Computed values

Mg2ZnTe3 (Cc) by r2SCAN+rVV10 -> bulk elastic modulus 42 GPa
barium manganese ruthenium oxide BaMnRuO6 (P312, No. 149) by r2SCAN+U -> bulk elastic modulus 99 GPa
C12H10I3N2Sb (P-1, No. 2) by r2SCAN+rVV10 -> bulk elastic modulus 16 GPa
C15 Laves phase V2Ta by r2SCAN -> bulk elastic modulus 208 GPa [experiment: bulk modulus = 194 GPa (resonant ultrasound spectroscopy)]